Compound, Space group, System, measured, Method, Remark, Result
BiBrHgO2, "P2_1/m, no. 11", -, -, r²SCAN+rVV10, -, magnitude of the Br quadrupole coupling constant 195 MHz; highest ν_NQR(Br) 97.7 MHz
Rb2Li2SiO4, P-1, -, -, r²SCAN, -, hole mass along an axis tilted 18° from [11−1] 2.8 m_e; hole mass along an axis tilted 14° from [1−11] 6.8 m_e
In2Na2Se3Te, "C2, no. 5", -, -, r²SCAN, without LO-TO splitting, highest optical phonon frequency at Γ 211 cm^-1
Ga5Ge, Cmmm, -, -, r²SCAN, -, lightness (L*) 96; CIELAB a* 0.00; b* (CIELAB color) -1; C*ab 1
AgIn2SbTe2, "Cmc2_1, no. 36", "point defect Ag_{In}, in the growth regime where the defect forms most readily", -, r²SCAN+rVV10 with HSE06 band edges, further charges may be stable, formation energy at the VBM for charge state -1 0.92 eV; formation energy at the VBM for charge state -2 1.21 eV
PdPtZn2, "P4/mmm, no. 123", -, -, r²SCAN, -, interband imaginary permittivity ε″ at 3 eV 9.7; interband imaginary permittivity ε″ at 5 eV 6.2
half-Heusler HfPdSn, -, hole transport, -, r²SCAN+SOC, "The undoped crystal's own electrons and holes change the coefficient by 10 μV/K or more up to 10¹⁹ per cm³ at 600 K and up to 10²⁰ at 900 K, and the second set's often at heavier doping and lower temperature too. Those values, of which some even have their sign reversed, hang on the gap, and on giving electrons and holes the same relaxation time. HSE06 gives these bands a gap of 0.57 eV", (S²σ/τ)_max at T = 300 K 16 ×10¹⁰ W/(m K² s); (S²σ/τ)_max at T = 600 K 41 ×10¹⁰ W/(m K² s); (S²σ/τ)_max at T = 900 K 68 ×10¹⁰ W/(m K² s)
B4HfNi4Zr, "Cmmm, no. 65", shear strain of +3.6% between the [001] and [010] directions, -, r²SCAN, without LO-TO splitting, highest optical phonon frequency at Γ 697 cm^-1
BiF6Rb, "R-3, no. 148", -, volume 16.93 Å³/atom (diffraction), r²SCAN, -, mean atomic volume 17 Å3/atom
Sc4Ru3Pt, R-3m, -, -, r²SCAN, -, "optical dielectric constant (real part, 633 nm) -0.89; ε2 at 633 nm 13"
B4TbY, "P6/mmm, no. 191", (11-23) face, -, r²SCAN+rVV10, -, surface energy σ 2.2 J m⁻²
C3Nb2Pb2Ta2, "P-3m1, no. 164", -, -, r²SCAN, -, E_form -0.5 eV atom⁻¹
wolframite InTaO4, P2/c, "+1% biaxial strain in the (001) plane, other dimensions held", -, r²SCAN, -, min. optical phonon freq. at Γ (imag. as negative) 104.9 cm^-1
CrIr3Mn3V, "P-6m2, no. 187", uniaxial strain ε = -2% along [11-20], -, GGA-PBEsol, -, average strain perpendicular to the loading direction 0.549 %
CaNbO6Sr2, "P2_1/c, no. 14", -, -, r²SCAN, -, elastic stiffness constant C44 59.6 GPa; elastic stiffness constant C55 51.3 GPa; elastic stiffness constant C66 56.8 GPa; elastic stiffness constant C15 2.1 GPa; elastic stiffness constant C25 -11.1 GPa; elastic stiffness constant C35 13.5 GPa
PS4Sc5, "Immm, no. 71", -, -, r²SCAN, -, reflectivity at 450 nm 14 %; reflectivity at 550 nm 21 %; reflectivity at 633 nm 54 %; reflectivity at 650 nm 60 %